Calculated properties

1. InPt₂Y₂ (P4/mbm): SCAN+rVV10 (remark: doubtful) density of states N(E) averaged over approximately EF ± 0.2 eV 0.515 states/eV per atom
2. MAX-phase GaTi₂C: r2SCAN density of states N(E) averaged over approximately EF ± 0.2 eV 0.324 states/eV per atom
3. GaIr₂W (P4/mmm): vdW-DF3-opt1 density of states N(E) averaged over approximately EF ± 0.2 eV 0.370 states/eV per atom, average vF 6.549 10⁵ m/s
4. AlTaMoC (P6̄m2): r2SCAN density of states N(E) averaged over approximately EF ± 0.2 eV 0.398 states/eV per atom
5. L12 TiCo3 (Pm-3m), +1.6% uniaxial strain along [111]: SOGGA11 density of states N(E) averaged over approximately EF ± 0.2 eV 1.312 states/eV per atom, average vF 2.115 10⁵ m/s, spin polarisation of the electronic states near the Fermi level -69.77 %, maximum local spin moment 1.078 μ_B, ΔE vs. the undeformed cell 2.215 meV per atom, uniaxial stress (+ tensile, − compressive) 4.104 GPa
6. InCuNi₂ (P4/mmm): SCAN density of states N(E) averaged over approximately EF ± 0.2 eV 0.339 states/eV per atom
7. Fe₃Ge (Fm3̄m), uniaxially strained by -1.2% along [111]: optB88-vdW density of states N(E) averaged over approximately EF ± 0.2 eV 0.787 states/eV per atom, average vF 2.628 10⁵ m/s, spin polarisation of the electronic states near the Fermi level -22.36 %, maximum local spin moment 2.524 μ_B, ΔE vs. the undeformed cell 1.694 meV per atom, uniaxial stress (+ tensile, − compressive) -3.927 GPa; vs experiment: unstrained Fe3Ge (Pm-3m): ordered moment = 2.2 μB (for Fe, magnetization and Mossbauer spectroscopy)
8. AlLa₂Si (P2₁/m): r²SCAN+D4 density of states N(E) averaged over approximately EF ± 0.2 eV 0.834 states/eV per atom
9. Cr5Ir (P4/mmm), +1.5% biaxial strain in the (001) plane: PBEsol density of states N(E) averaged over approximately EF ± 0.2 eV 1.023 states/eV per atom, spin polarisation of the electronic states near the Fermi level 6.27 %, maximum local spin moment 0.677 μ_B, orbital magnetic moment of the most magnetic element 0.002 μ_B, ΔE vs. the undeformed cell 6.598 meV per atom, mean in-plane normal stress in the tension-positive convention 5.647 GPa
10. Pt3Al (Pm-3m), +0.8% biaxial strain in the (110) plane: HSE06 density of states N(E) averaged over approximately EF ± 0.2 eV 0.563 states/eV per atom, average vF 4.545 10⁵ m/s, ΔE vs. the undeformed cell 2.140 meV per atom, mean in-plane normal stress in the tension-positive convention 3.178 GPa
11. Zn₂Sn₃Te₅ (R3̄m), in the Pb₃Zn₂Te₅ lattice: optPBE-vdW density of states N(E) averaged over approximately EF ± 0.2 eV 0.168 states/eV per atom
12. AuNiZrSi₂ (I4̄m2), in the ZrNiCuSi₂ lattice: r²SCAN+rVV10 density of states N(E) averaged over approximately EF ± 0.2 eV 0.312 states/eV per atom